Computed values

We ran HSE03 on Cu2CdBaP2 (space group No. 164) and found that its average DOS within approximately ±0.2 eV of the Fermi level is 0.065 states/eV per atom.
When Pt3Yb5 (space group No. 193) is calculated with r2SCAN meta-GGA, the Im ε_inter at ħω = 0.5 eV is 60, the Im ε_inter at ħω = 0.75 eV is 47, the Im ε_inter at ħω = 1 eV is 39, the Im ε_inter at ħω = 1.25 eV is 30, the Im ε_inter at ħω = 1.5 eV is 26 and the Im ε_inter at ħω = 2 eV is 23.
We ran r2SCAN+rVV10 on La5AgTe4 (space group Immm) and found that its density ρ is 6.56 g/cm3, its E_hull (compound itself excluded from the hull) is 31 meV atom⁻¹, its cohesion energy is 4.92 eV atom⁻¹ and its electronic DOS g(E_F) is 0.64 per eV per atom.
When MgBe2Zn2S5 (space group R3m) (-3% biaxial strain in the (10-10) plane) is calculated with HSE06 hybrid DFT, the computed electronic band gap is 3.68 eV.
When SnPtHf (space group No. 216) is calculated with BLYP, the V/N is 22.7 Å^3/atom. In the lab, it shows a volume of 20.94 Å³/atom (diffraction).
We ran HSE06 hybrid DFT on AuCuBa4As2 (space group No. 123) and found that its lattice parameter a is 5.630 Å, its c-axis lattice parameter is 7.973 Å, its density ρ is 6.305 g/cm3 and its avg. NN distance r_NN is 3.449 Å.
When Co2MnV3(PO4)6 (space group P1) is calculated with r2SCAN+U, the P 3p orbital occupancy per atom is 1.0, the VBM-referenced center of mass of the occupied P 3p partial DOS is -6.92 eV, the O 2p orbital occupancy per atom is 5.0 and the VBM-referenced center of mass of the occupied O 2p partial DOS is -4.73 eV.
We ran r2SCAN+U shifted to the HSE06 gap on FeBi2CaO6 (space group No. 146) and found that its refractive index in the long-wavelength limit is 2.56, its ε_∞ is 6.56, its 589 nm refractive index is 2.51, its long-wavelength Δn is 0.167, its double refraction for 589 nm light is 0.346 and its absorption threshold for vertical transitions at α = 1 μm⁻¹ is 1.13 eV.
We ran r2SCAN meta-GGA on ZnCe2BaS5 (space group No. 140) and found that its maximum local spin moment is 0.970 μB.
When amorphous P0.9Be0.1O2.35 on 3C-SiC is calculated with r2SCAN with hybrid band edges (remark: a learned potential made the glass; this method failed its lab check), the CBO (barrier for electrons) is 3.694 eV and the VBO (barrier for holes) is 3.468 eV.
When O on P's site in AgIn3P2Te2 (space group P-4m2) (in the growth that favours it most) is calculated with r2SCAN+rVV10 with HSE06 band edges (remark: further charges may be stable), the defect formation enthalpy with the Fermi energy at midgap is 2.54 eV.
We ran r2SCAN meta-GGA on Ni2CoB (space group No. 63) and found that its C11 is 268 GPa, its C12 is 213 GPa, its C13 is 196 GPa, its C22 is 346 GPa, its C23 is 162 GPa and its C33 is 347 GPa.
When Cu2CeTlF8 (space group No. 97) is calculated with r2SCAN+U, the mean Bader atomic volume of thallium is 27.5 Å³, the mean Bader atomic volume of cerium is 16.5 Å³, the mean Bader atomic volume of copper is 11.8 Å³ and the mean Bader atomic volume of fluorine is 14.4 Å³.
When Ce2RhIn8 (space group P4/mmm) is calculated with r2SCAN meta-GGA, the average vibrational frequency of the cerium atoms is 118 cm-1, the average vibrational frequency of the rhodium atoms is 137 cm-1 and the average vibrational frequency of the indium atoms is 99 cm-1.
When In3GaAs2Bi2 (space group No. 25) is calculated with PET-OMAD-S (machine-learned potential), the Hill shear modulus is 17.41 GPa, the E_VRH is 46.11 GPa, the Voigt-Reuss-Hill Poisson ratio ν_VRH is 0.324, the v_L (polycrystal) is 3.205 km s⁻¹, the v_t (polycrystal) is 1.635 km s⁻¹ and the elastic Debye temperature θ_D is 173.1 K.
We ran r2SCAN meta-GGA on Ru3La2Si5 (space group No. 72) and found that its Im ε_inter at ħω = 0.5 eV is 42, its Im ε_inter at ħω = 0.75 eV is 33, its Im ε_inter at ħω = 1 eV is 27, its Im ε_inter at ħω = 1.25 eV is 23, its Im ε_inter at ħω = 1.5 eV is 22 and its Im ε_inter at ħω = 2 eV is 17.
When conduction-band electrons in Al3GaN4 (space group No. 8) is calculated with HSE06 + SOC, the absolute Seebeck coefficient S(T = 600 K) at doping level N = 1e+18 cm⁻³ is -422 μV/K, the absolute Seebeck coefficient S(T = 600 K) at doping level N = 1e+19 cm⁻³ is -230 μV/K and the absolute Seebeck coefficient S(T = 600 K) at doping level N = 1e+20 cm⁻³ is -79 μV/K.
We ran HSE06 hybrid DFT on hole carriers in TmNaS2 (space group No. 166) and found that its maximum PF/τ at room temperature with a Seebeck coefficient of at least 100 μV/K in magnitude is 14 ×10¹⁰ W/(m K² s).
When antisite Cd on the Mg sublattice (Cd_Mg) in CdMgSe2 (space group No. 160) (growth conditions most conducive to defect formation) is calculated with r2SCAN+rVV10 with HSE06 band edges, the defect formation enthalpy with the Fermi energy at midgap is -0.03 eV.
When PtNi3O6 (space group No. 146) is calculated with r2SCAN+U, the C11 is 312 GPa, the C12 is 150 GPa, the C13 is 138 GPa, the C33 is 279 GPa, the C44 is 86.4 GPa and the C14 is 0.8 GPa.
When SnIrSr2N (space group No. 123) is calculated with r2SCAN meta-GGA, the formation enthalpy is -0.62 eV atom⁻¹.
When Co8Rh (space group I4/mmm) is calculated with r2SCAN meta-GGA, the density ρ is 9.39 g/cm3, the E_hull (compound itself excluded from the hull) is 16 meV atom⁻¹, the cohesion energy is 4.80 eV atom⁻¹ and the electronic DOS g(E_F) is 0.72 per eV per atom.
We ran r2SCAN meta-GGA on Cu3O3F (space group No. 2) and found that its formation enthalpy is -0.84 eV atom⁻¹.
We ran r2SCAN meta-GGA on MoO3 (space group No. 173) (+1.2% isotropic strain within the (10-10) plane) and found that its computed electronic band gap is 2.63 eV. In experiments on unstrained MoO3 (Pnma), the band gap is 2.9 eV (crystalline).
We ran r2SCAN meta-GGA on InSc4GeN2 (space group No. 187) and found that its formation enthalpy is -1.39 eV atom⁻¹.
When Nb2Ti3B6 (space group No. 65) is calculated with r2SCAN meta-GGA, the Ti-3d N(E_F) per eV per Ti atom is 0.64, the Nb-4d N(E_F) per eV per Nb atom is 0.53 and the B-2p N(E_F) per eV per B atom is 0.066.
We ran r2SCAN meta-GGA on Au2Ag2Ca3 (space group No. 65) and found that its reflectivity at 450 nm is 57 %, its reflectivity at 550 nm is 58 %, its reflectivity at 633 nm is 61 % and its reflectivity at 650 nm is 63 %.
We ran GGA-PBEsol on MoNi2Ge2Si4 (space group No. 21) (lattice parameters set to Ti2MoGe2Si4 values) and found that its computed electronic band gap is 0.00 eV.
When NpO6S (space group No. 14) is calculated with r2SCAN+U, the local magnetic moment on Np is 0.78 μB.
We ran r2SCAN meta-GGA on NbNi6Zn (space group P4/mmm) (remark: metallic, and in good metals electrons carry most of the heat) and found that its bulk-to-shear modulus ratio is 2.25, its v_l is 6.05 km s⁻¹, its speed of sound (transverse waves) is 3.20 km s⁻¹, its average elastic wave velocity v_m is 3.57 km s⁻¹, its T_Debye is 472 K and its lower limit of lattice thermal conductivity is 1.4 W/(m·K).
We ran r2SCAN+rVV10 on glassy Ti22Nb5.6Ga3Zr2.3O67.1 (remark: a learned potential made the glass; this method failed its lab check; its conductivities tend to be low) and found that its Allen-Feldman thermal conductivity at 600 K is 1.29 W/(m·K).
When SnAlPd4Ba2 (space group No. 164) is calculated with r2SCAN meta-GGA, the L* (CIELAB colour) is 73, the colour parameter a* is 2, the CIELAB b* (+ yellow, − blue) is 0.00 and the C*_ab is 2.